Computed values

Formula, Space group, System, Method, Remark, Result, observed
Li interstitial at the interface between GaP and the Si(001) substrate, -, incorporated dose: 1.69x10^14 at/cm2, HSE06, -, E_seg (from bulk Si) 0.01 eV; E_seg (relative to bulk GaP) -0.37 eV; relative solute energy in bulk GaP (solute in bulk Si taken as zero) 0.38 eV, -
Ga₄PAs₃, #6, -, PET-OMAD-S (machine-learned potential), -, formation energy from the elements -0.33 eV/atom, -
La₇Pt₃, #186, -, r²SCAN, -, shear modulus G 14.1 GPa; Young modulus 38.4 GPa; Poisson's ratio (μ) 0.37; ρ 8.43 g/cc; hydrostatic bulk modulus 47.7 GPa; universal anisotropy index (5G_V/G_R + K_V/K_R − 6) 0.20, -
ilmenite NiTiO₃, #148, -, mBEEF, not the ground state, largest local spin magnetic moment μ_spin 1.652 μB, ordered moment 2.25 μB (for Ni)